First-principles data

[DFT (r2SCAN)] Pa₂CrCdO₈ (I-4): average volume of cadmium atoms by Bader partitioning = 13.8 Å^3, average volume of chromium atoms by Bader partitioning = 7.8 Å^3, average volume of protactinium atoms by Bader partitioning = 15.0 Å^3, average volume of oxygen atoms by Bader partitioning = 12.5 Å^3
[r2SCAN+rVV10] cubic AlAs (110) on trigonal Si₃N₄ (10-10), fit 2: interfacial work of separation = 1.81 J/m^2, shortest nearest-neighbor distance across the interface = 1.78 Å, interface dipole potential step ΔV = 0.718 eV
[r2SCAN-L] D03 LaMg₃: atomic volume = 26 Å³ per atom; vs lab value: volume = 26.16 Å³/atom (diffraction)
[DFT (r2SCAN)] NbMnRuSi (F-43m): real part of the dielectric function at 633 nm = 41, ε″(633 nm) = 29